DFT results

formula  space group  case  theory  remark  volume [Å³/atom]  experiment
tetragonal Hf₂Fe₂Ir₂GaAl  P4̄m2, tetragonal  -  r2SCAN  -  15  -
tetragonal CsK₂AgO  P4/mmm, tetragonal  -  r²SCAN+rVV10  -  32  -
monoclinic Au₂Ag₈In  C2/m, monoclinic  -  PET-OMat-S (machine-learned potential)  -  18  -
inverse Heusler Ti2FeGa  F-43m  +2.4% uniaxial strain along [111]  PET-OMat-S (machine-learned potential)  -  14  -
rhombohedral MnAu₆Zn₁₂  R3̄, rhombohedral  -  r2SCAN  -  16  -
hexagonal Ba₃Sr₃Sb₂As₄  P6̄2m, hexagonal  -  r²SCAN+rVV10  -  35  -
monoclinic Hf₅Te₆Se₂  C2/m, monoclinic  -  r2SCAN  -  28  -
trigonal Cd₂Al₂S₂Se₃  P3̄m1, trigonal  -  PET-MAD-S 1.6+D3(BJ) (machine-learned potential)  -  23  -
hexagonal InGaO₃  -  at 3 gigapascals  optPBE-vdW  -  12  InGaO3 (P63/mmc) at ambient pressure: volume 11.42 Å³/atom (diffraction)
RbKBr2  R-3m  -  r2SCAN  -  39  -
tetragonal IrAuSn₄  P4/mmm, tetragonal  -  r2SCAN  -  23  -
trigonal MnHgSeTe  P3m1, trigonal  -  PBEsol  not the ground state  29  -
orthorhombic CdInSbTe  I2₁2₁2₁, orthorhombic  -  r²SCAN+rVV10  -  35  -
MgCd4Se3S2  C2  -  r2SCAN  -  27  -
ReFe2Ni  P4/mmm  at 2.5 GPa  PBEsol  doubtful: it relaxed to a cell whose proportions differ from the given one's by over 8%  11  -
cubic Rb₃TaTe₄  I4̄3m, cubic  -  HSE06  -  44  -
trigonal ScIn₃O₃  P3̄, trigonal  -  r2SCAN  -  17  -
rhombohedral NiCo₂HfO₆  R3, rhombohedral  +0.8% (0001) biaxial strain  PBEsol  -  10  -
orthorhombic Sb₃As  Pmm2, orthorhombic  -  r²SCAN+rVV10  -  28  -
Sc2ZrGa3  Cmmm  -  r2SCAN  -  19  -
monoclinic ZnInGaSnN₄  Pm, monoclinic  -  PBEsol  -  13  -
tetragonal Y₄IrPd₃  P4/mmm, tetragonal  -  r2SCAN  -  21  -
triclinic Ni₈Rh₆Pt  P1̄, triclinic  -  r2SCAN  -  12  -
monoclinic CaMg₅Pd₆  P2/m, monoclinic  -  r2SCAN  -  17  -